## CsScSe2 (R3m)
PBEsol results
calculated Eg^dir: 1.744 eV

## tetragonal Rb₂ZnSnTe₄ (I4̄2m, No. 121), -1.5% uniaxial strain along [001]
GLLB-SC results
calculated Eg^dir: 1.992 eV

## rhombohedral Hf₃S₂SeTe₃ (R3, No. 146)
r2SCAN+rVV10 results
remark: doubtful: the gap is so narrow that the bands may be crossed or inverted
calculated Eg^dir: 0.866 eV

## tetragonal Bi₂VAsO₈ (I4̄, No. 82)
HSE06 results
calculated Eg^dir: 3.659 eV
median of the optical transition energies: 7.612 eV

## rhombohedral GaAlB₂N₄ (R3m, No. 160), at 10 GPa
HSE06 results
calculated Eg^dir: 5.223 eV

## monoclinic MgAg₂SnSe₃Te (Cm, No. 8)
mTASK results
calculated Eg^dir: 0.992 eV

## tetragonal Ge₂Sn₃ZnO₆ (P4mm, No. 99), at 1 GPa
DD-PBE0 results
calculated Eg^dir: 1.749 eV

## chalcopyrite CuGaSe₂ (I4̄2d, No. 122)
PBE0 results
calculated Eg^dir: 1.970 eV
median of the optical transition energies: 6.305 eV
measured: band gap 1.67 eV (chalcopyrite, direct)

## orthorhombic Ta₂O₅ (Cmmm, No. 65), +2.4% biaxial strain in the (010) plane, other dimensions held
DD-RSH-CAM results
calculated Eg^dir: 4.741 eV
measured: unstrained Ta2O5 (Amm2): band gap 4.0 eV (powder, diffuse reflectance)

## LaScIn2N4 (C2/m), on the lattice of YScIn2N4
DD-r2SCANH results
calculated Eg^dir: 2.870 eV

## Na3TaSe4 (I-42m), at 3 GPa
sX-LDA results
calculated Eg^dir: 2.950 eV

## CdPbF6 (R-3), on the lattice of ZnPbF6
HSE12s results
calculated Eg^dir: 4.846 eV

## orthorhombic C₅H₃I₂N (Fmm2, No. 42), at 3 GPa
HSE06+D3 results
calculated Eg^dir: 4.186 eV
harmonic average of the effective mass of holes over crystal directions: 0.746 m_e

## orthorhombic K₂Li₄SbAs (Pmm2, No. 25), +2.25% biaxial strain in the (001) plane
DD-r2SCANH results
calculated Eg^dir: 1.821 eV
median of the optical transition energies: 4.571 eV

## orthorhombic Al₄AsSb₃ (Amm2, No. 38)
HSE06 results
calculated Eg^dir: 1.151 eV

## hexagonal SrO (P6₃/mmc, No. 194), started as P63/mmc
QSGW results
calculated Eg^dir: 5.621 eV
measured: SrO (NaCl structure, Fm-3m): smallest direct gap 5.79 eV (2 K, at X)

## tetragonal BaAl₂TiO₆ (P4/mmm, No. 123), on the lattice of BaAl2HfO6
evGW0@r2SCAN results
calculated Eg^dir: 2.098 eV

## 1T-SnSe₂, +1.5% biaxial strain in the (10-10) plane, other dimensions held
N12-SX results
calculated Eg^dir: 1.907 eV
harmonic average of the effective mass of holes over crystal directions: 0.441 m_e
measured: unstrained SnSe2 (CdI2 type, P-3m1): smallest direct gap 1.62 eV (single crystal, 300 K, forbidden direct transitions, optical absorption edge)

## InGa3N4 (Pmm2), at 16 GPa
HSEsol results
calculated Eg^dir: 2.416 eV
measured: In0.25Ga0.75N (alloy, wurtzite, P63mc): band gap 2.71 eV (film, spectroscopic ellipsometry)

## triclinic C₉H₇N₅ (P1̄, No. 2)
GW (G0W0 from r2SCAN) results
calculated Eg^dir: 6.372 eV

## monoclinic Ga₇P₂As₃Sb₂ (Cm, No. 8), at 1 GPa
HSE06 results
calculated Eg^dir: 1.022 eV
median of the optical transition energies: 4.590 eV

## Be2CuGaTe4 (I-42m)
HSE06 results
calculated Eg^dir: 2.389 eV
Voigt–Reuss–Hill shear modulus: 33.93 GPa
aggregate Young's modulus Y (VRH): 84.59 GPa
second-order elastic constant C11: 86.46 GPa
second-order elastic constant C12: 39.71 GPa
second-order elastic constant C13: 39.93 GPa

## trigonal Al₆P₄AsSb (P3m1, No. 156)
HISS results
calculated Eg^dir: 1.415 eV
harmonic average of the effective mass of holes over crystal directions: 0.284 m_e

## rhombohedral Sr₄N₂HBr (R3̄m, No. 166)
HSE06 results
calculated Eg^dir: 2.895 eV